First-principles data

Within r²SCAN, FeB-type HfSi in Pnma is found to have an a-axis resistivity at 300 K of 18 micro-ohm cm, a ρ (I ∥ b) at 300 K of 17 micro-ohm cm and a resistivity ρ_c at T = 300 K of 18 micro-ohm cm.
As measured, Mn2Au (I4/mmm) has a resistivity of 16 μΩ cm (tetragonal I4/mmm, single crystal, in the basal plane, 300 K, four-point resistivity). Mn2Au in No. 139 was studied in PBEsol, where its a-axis resistivity at 300 K equals 13 micro-ohm cm and its resistivity ρ_c at T = 300 K equals 68 micro-ohm cm.
V5RhSi2 in P-4m2 was studied in r²SCAN, where its a-axis resistivity at 300 K equals 43 micro-ohm cm and its resistivity ρ_c at T = 300 K equals 40 micro-ohm cm.
Within PBEsol+SOC, Pd4Au3In in No. 139 is found to have an a-axis resistivity at 300 K of 5.5 micro-ohm cm and a resistivity ρ_c at T = 300 K of 5.7 micro-ohm cm.